DFT results

Compound  Space group  Case  Method  Result  measured
double perovskite Cs2NaScF6  -  -  r²SCAN  net magnetization 0.00 Bohr magnetons per atom  -
Fr2CsScCl6  P21/c, No. 14  -  r2SCAN+rVV10  calculated density 3.86 g/cc  -
(C4H4N2)(Br2)  Immm, No. 71  -  r2SCAN+D4  net magnetization 0.00 Bohr magnetons per atom  -
HfSiC2  P3m1, No. 156  uniaxially strained by -1.6% along [1-100]  PBEsol on HSE06 bands+SOC  hole mobility μh at 300 K (averaged over directions) 61.34 cm²/(V s); μp (∥ stress, 300 K) 79.85 cm²/(V s); μp (⊥ stress, avg., 300 K) 52.09 cm²/(V s)  -
Fe2VO3F3  P1, No. 1  -  r2SCAN+U  calculated density 4.58 g/cc; formation energy with respect to competing phases 92 meV per atom  -
Li3BiO3  R-3, No. 148  -  r²SCAN  calculated density 5.08 g/cc; formation energy with respect to competing phases 42 meV per atom; energy of cohesion 3.97 eV per atom  -
InI2F  P63/mmc, No. 194  -  r2SCAN+rVV10  calculated density 5.20 g/cc; formation energy with respect to competing phases 223 meV per atom; energy of cohesion 2.74 eV per atom  -
Cs2VI6  I4/mmm, No. 139  -  r2SCAN+rVV10  theoretical bandgap 0.14 eV  -
RhGeSe  P21/c, No. 14  -  r²SCAN  calculated density 7.88 g/cc; formation energy with respect to competing phases 81 meV per atom; energy of cohesion 4.45 eV per atom; density of states at the Fermi level 0.10 per eV per atom  -
half-Heusler LuPtSb  F-43m, No. 216  -  PBE0  theoretical bandgap 1.30 eV  -
CoAu2CrO4  P-3m1, No. 164  -  r2SCAN+U  maximum local magnetic moment 2.41 Bohr magnetons; magnetisation μ0M 0.00 T; ferromagnetic stabilization energy relative to the lowest competing magnetic order -10 meV per magnetic atom  -
Zr2SnN  P63/mmc, No. 194  -  r2SCAN+rVV10, from the Fermi surface  mean intraband plasma frequency 5.34 eV  -
Zn2NCl  Ima2, No. 46  -  r2SCAN+rVV10  E_form -0.63 eV per atom  -
In2Se3  R3m  -  HSE06 with spin-orbit coupling  uniaxial spin fraction at the CB edge (HSE06) 50 %; HSE06 spin splitting at the conduction band minimum 0.000 meV; energy gap Eg from the HSE06 hybrid functional with spin–orbit interaction 1.38 eV; HSE06 spin splitting at the valence band maximum 15 meV; HSE06 Rashba coefficient αR at the CBM 0.09 eV Å; HSE06 overall share of conduction-band-edge spins along a single axis 50 %  band gap 1.25 eV (alpha (3R), rhombohedral layered, 300 K, scanning tunnelling spectroscopy)
AlBNP  P3m1, No. 156  +1% [11-20] uniaxial strain, lateral dimensions fixed  LDA  theoretical lowest direct band-gap energy E_dir 1.376 eV  -
zirconium dialuminide  Fd-3m, No. 227  -  r²SCAN  calculated density 4.57 g/cc; energy of cohesion 4.90 eV per atom; density of states at the Fermi level 0.211 per eV per atom  ZrAl2 (P63/mmc): density 4.561 g/cm³ (X-ray density)